First-principles data

r2SCAN meta-GGA run on crystalline Ti3ScC4 deposited on amorphous ZrO2, with 2 interfacial O atoms per nm² (remark: a learned potential made the glass) finished: Φ_m of the separated electrode = 4.485 eV, unrelaxed work of adhesion = 4.437 J m-2
HSE06 hybrid DFT run on orthorhombic NaPtAlO4 (Imma) finished: theoretical energy band gap = 3.66 eV
HSE06+D3 run on cubic Cd4TeS3 (P-43m) finished: magnetization M = 0.00 μB per atom
r2SCAN meta-GGA run on tetragonal Ir3PtGa4 (P4/mmm) finished: resistivity–mean free path product along the worst axis = 15.5 ×10⁻¹⁶ Ω m²
r²SCAN and r²SCAN+rVV10 run on orthorhombic Ba2BiInS5 (Cmc2_1) finished: max. EO coefficient r_ij = 3.88 pm/V, largest product of the cubed refractive index and the Pockels coefficient = 62.1 pm/V, max. EO figure of merit n³r/ε_r (ε_r parallel to the field) = 1.89 pm/V
r²SCAN+rVV10 run on BeGeSb2 (I-42d), (110) surface, ending in Sb over BeGe, from the bulk band edges finished: surface ionisation energy = 4.72 eV
r2SCAN meta-GGA run on monoclinic Sc3InN4 (C2/c), +3% biaxial (001) strain at constant perpendicular cell length finished: theoretical energy band gap = 1.33 eV
DFT (PBEsol) run on hexagonal Pd5Cu (P-62m) finished: room-temperature resistivity = 29.7 uOhm cm
r2SCAN meta-GGA run on triclinic potassium dimolybdate (P-1) finished: O rms displacement from equilibrium along a, ⟨u_a²⟩^(1/2), at 298 K = 0.145 angstrom, RMS atomic displacement (O, b axis, 298 K) = 0.131 angstrom, u_rms,∥c(O, 298 K) = 0.147 angstrom
r2SCAN meta-GGA run on CaLaPt2Zn4 (Amm2) finished: colour parameter L* = 79, colour parameter a* = 3, CIE b* = 3, metric chroma C*_ab = 5
r²SCAN+rVV10 run on Ag (100) [Fm-3m] on CaS (100) [Fm-3m], lattice match 2 (remark: this method failed a lab check: work of separation) finished: ideal work of separation = 0.754 J m-2
HSE06 + spin-orbit coupling run on rhombohedral aluminum arsenite (R-3), hole carriers finished: S (900 K, doping 1e+18 cm⁻³) = 652 μV/K, S (900 K, doping 1e+19 cm⁻³) = 455 μV/K, S (900 K, doping 1e+20 cm⁻³) = 262 μV/K, S (900 K, doping 1e+21 cm⁻³) = 107 μV/K
SCAN+rVV10 run on Sn3Si2GeN8 (Cm), at 10 GPa finished: hole effective mass m_h* harmonically averaged over directions = 0.707 m_e
r²SCAN+D3 run on non-crystalline Ge36Sb18Te20.7Se25.3 (remark: a learned potential made the glass) finished: formation energy per atom = -0.028 eV per atom
r2SCAN meta-GGA run on TaFe6Al5 (P2/m) finished: Drude plasma frequency = 2.09 eV, Fermi-surface rms average of v_F = 2.04 ×10⁵ m/s, ρ·λ = 26.6 ×10⁻¹⁶ Ω m², minimum plasma frequency = 1.19 eV, ω_p,max = 2.97 eV, ρλ product along the best axis = 14.8 ×10⁻¹⁶ Ω m²
rMS-RPBEl run on Sc2PdCu (P4/mmm), on the lattice of Sc2PdAg finished: D(E) averaged from about 0.2 eV below to about 0.2 eV above E_F = 0.781 states/eV per atom, average v_F = 4.783 10⁵ m/s
r²SCAN+rVV10 run on tetragonal silver tungsten sulfide (P-42m), T = 300 K finished: phonon thermal conductivity (κ_ph) = 1.9 W m-1 K-1, isotopically pure κ_ph = 1.9 W m-1 K-1, phonon thermal conductivity for a grain size of 100 nm = 1.5 W m-1 K-1, thermal diffusivity of the lattice = 1.3 mm²/s, heat capacity at constant volume (C_v) = 1.44 MJ/(m³ K), heat-capacity-weighted phonon–phonon linewidth in per cent of frequency = 5.4
r2SCAN meta-GGA run on tetragonal W4Mo5 (I4/mmm) finished: n(W 5d) per atom summed over filled states = 4.8, band center ε_5d − E_F of occupied W states = -3.16 eV, n(Mo 4d) per atom summed over filled states = 5.2, band center ε_4d − E_F of occupied Mo states = -3.06 eV
r2SCAN meta-GGA run on Ca3PtAl3Ge2 (P-62m) finished: minimum Pt–Al interatomic distance = 2.70 angstrom, minimum Al–Ge interatomic distance = 2.75 angstrom, minimum Ca–Pt interatomic distance = 2.96 angstrom
DFT (PBEsol) run on Ti2N2Se (P-3m1) finished: D(E) averaged from about 0.2 eV below to about 0.2 eV above E_F = 0.170 states/eV per atom
r²SCAN+rVV10 with HSE06 band edges run on CsAu (100) [Pm-3m]/BaSb2O6 (11-20) [P-31m] stack finished: valence-band edge of CsAu above that of BaSb2O6 = 2.88 eV, conduction-band edge of CsAu above that of BaSb2O6 = -0.918 eV
r2SCAN meta-GGA run on monoclinic Pb2AuNpO8 (C2/m) finished: electric field gradient V_zz at Pb = -19.7 ×10²¹ V/m²
DFT (PBEsol) run on orthorhombic Ni3Ag5 (Cmmm), without spin polarization (remark: doubtful) finished: D(E) averaged from about 0.4 eV below to about 0.4 eV above E_F = 1.315 states/eV per atom
r²SCAN + spin-orbit coupling run on C7H6Br2N4Zn (P21/c) finished: hole-band spin splitting = 0.00 meV, spin-splitting parameter α of the valence band = 0.00 eV Å, CB spin splitting = 0.00 meV, spin-splitting coefficient α_CB = 0.00 eV Å
r²SCAN with HSE06 band edges run on Na3As-type lithium phosphide, P-site N, at the allowed chemical potentials that minimize its formation energy finished: defect formation energy with E_F halfway between the VBM and CBM = 0.66 eV
r2SCAN meta-GGA run on tetragonal LaMnNiGe2 (I-4m2), (103)-oriented surface, Ni termination above Ge finished: work function = 4.04 eV
HSEsol run on orthorhombic dicalcium cuprate (Immm) finished: average volume per atom = 12.1 Å3/atom; vs expt.: volume = 12.56 Å³/atom (diffraction)
r2SCAN meta-GGA run on orthorhombic AuZn3 (Pmmn) finished: R at λ = 450 nm = 71 %, R at λ = 550 nm = 65 %, R at λ = 633 nm = 63 %, R at λ = 650 nm = 63 %
HSE06 hybrid DFT run on rhombohedral Zn3In2Te6 (R3) finished: theoretical energy band gap = 1.56 eV
r2SCAN meta-GGA run on trigonal Y9Mg3C2 (P-3m1) (remark: metallic, and in good metals electrons carry most of the heat) finished: bulk-to-shear modulus ratio = 2.11, speed of longitudinal sound waves = 4.70 km/s, transverse acoustic velocity = 2.53 km/s, mean sound speed = 2.82 km/s, θ_D = 281 K, minimal lattice thermal conductivity (k_min) = 0.60 W m-1 K-1
r2SCAN meta-GGA run on orthorhombic Mg3HgO4 (Pmn2_1) finished: max. EO coefficient r_ij = 4.93 pm/V, largest product of the cubed refractive index and the Pockels coefficient = 38.7 pm/V, max. EO figure of merit n³r/ε_r (ε_r parallel to the field) = 4.03 pm/V
r²SCAN+rVV10 run on Cu3Au (100) [Pm-3m] on Ca3BN3 (110) [P4/mmm] finished: smallest cross-interface atomic separation = 1.97 angstrom, interfacial dipole = 2.49 eV